{"compound": "monoclinic Co1 O6 Se2 Zn1", "space_group": "P21", "method": "r2SCAN+U", "calculated minimum direct energy gap [eV]": 3.71}
{"compound": "Si2O3ClF", "space_group": "Pc", "method": "HSE06", "calculated band-gap energy [eV]": 7.42}
{"compound": "orthorhombic B2 Ir2 Rh1 Y1", "space_group": "Cmmm", "method": "r2SCAN", "mass density [g cm⁻³]": 12.47, "atomization energy per atom [eV/atom]": 6.80, "density of states at the Fermi level [per eV per atom]": 0.32}
{"compound": "Mo", "space_group": "Im-3m", "method": "LDA", "electronic density of states near the Fermi level (within about 0.2 eV) [states/eV per atom]": 0.622, "mean magnitude of the group velocity on the Fermi surface [10⁵ m/s]": 8.180}
{"compound": "tungsten aluminum boride MAB phase", "method": "PBEsol", "bulk modulus K [GPa]": 239}
{"compound": "rhombohedral Al1 In2 O6 Y1", "space_group": "R3", "system": "+1.6% uniaxial strain along [0001]", "method": "PBE", "directional harmonic mean hole mass ⟨1/mh*⟩⁻¹ [mₑ]": 2.371, "E(ε) − E(0) [meV per atom]": 1.729, "axial stress under uniaxial loading (tensile positive) [GPa]": 2.763}
{"compound": "cubic Laves phase yttrium dialuminide", "method": "r2SCAN, from the optical spectrum", "Drude plasma frequency [eV]": 3.74}
{"compound": "zinc-blende AlP", "space_group": "F-43m", "system": "+2.4% uniaxial strain along [001]", "method": "LDA", "calculated band-gap energy [eV]": 1.33, "measured": "unstrained AlP (F-43m): band gap 2.5 eV (4 K, excitonic edge of the indirect gap)"}
{"compound": "Cu: the Cu(100) surface with 1 O and 1 H added, structure 8060dd", "method": "r2SCAN", "E_rel (start = 0) [eV]": -0.41}
{"compound": "orthorhombic In1 O3 V1", "space_group": "Pmmn", "method": "r2SCAN", "mass density [g cm⁻³]": 3.95, "E_hull (compound itself excluded from the hull) [meV per atom]": 159, "atomization energy per atom [eV/atom]": 5.21}
{"compound": "orthorhombic chromium arsenate", "space_group": "Cmmm", "method": "r2SCAN+U", "formation energy per atom [eV/atom]": -1.81, "measured": "CrAsO4 (phase not stated): formation enthalpy -1062.1 kJ/mol (298.15 K)"}
{"compound": "hexagonal Bi1 Pd2 Sb1", "space_group": "P-6m2", "method": "PBE", "DOS(EF) [states/eV per atom]": 0.477, "mean magnitude of the group velocity on the Fermi surface [10⁵ m/s]": 8.402}